First-principles data

compound & symmetry & method & average volume per atom [A^3/atom] & experiment \\
\hline
MgPtIn5 & P4/mmm & r2SCAN & 23.2 & - \\
RbGdO2 & R-3m & r2SCAN & 17.7 & volume = 17.79 Å³/atom (diffraction) \\
NaCaSeCl & R3m & MS2 & 25.4 & - \\
Rb$_2$GeI$_2$Cl$_2$ & I4/mmm & r²SCAN+rVV10 & 35.2 & - \\
YRhAu$_2$ & P4/mmm & PBEsol & 17.6 & - \\
Ag$_4$CaSb$_2$ & R$\bar{3}$m & PBEsol & 21.3 & - \\
LiBiGe3Te5 & R3m & r²SCAN+rVV10 & 27.8 & - \\
NiMoN$_2$ & P6$_3$/mmc & r2SCAN & 9.4 & - \\